Simulation summary

At the PBEsol+DMFT level, corundum-type V2O3 (R-3c) shows an electronic specific heat coefficient of 78.30 mJ/(mol K²).
At the PBEsol+DMFT level, Fe3GaSi2 (P6/mmm) shows an electronic specific heat coefficient of 85.08 mJ/(mol K²).
According to PBEsol+DMFT, Nb3Te2 (I4/mmm) (-2% (001) biaxial strain) has an electronic specific heat coefficient of 5.485 mJ/(mol K²).
When Rh (Fm-3m) is measured, the Sommerfeld coefficient is 4.65 mJ/(mol K²) (from 1.8 to 4.2 K, from the heat capacity). According to PBEsol+DMFT, fcc Rh has an electronic specific heat coefficient of 3.741 mJ/(mol K²).